We ran PET-OMAD-S (machine-learned potential) on AgCuAl$_{2}$ [No. 160] and found that its average volume per atom is 15 Å^3/atom.
We ran DFT-PBEsol on rock-salt zirconium monocarbide [No. 225] (external pressure of 6 GPa) and found that its average volume per atom is 12 Å^3/atom. In experiments on ZrC (Fm-3m) at ambient pressure, the volume is 12.98 Å³/atom (298 K, diffraction).
We ran r²SCAN+rVV10 on Mn$_{2}$NBr [No. 123] and found that its average volume per atom is 17 Å^3/atom.
We ran DFT-r2SCAN on Li$_{2}$HgSnSe$_{4}$ [No. 121] and found that its average volume per atom is 26 Å^3/atom.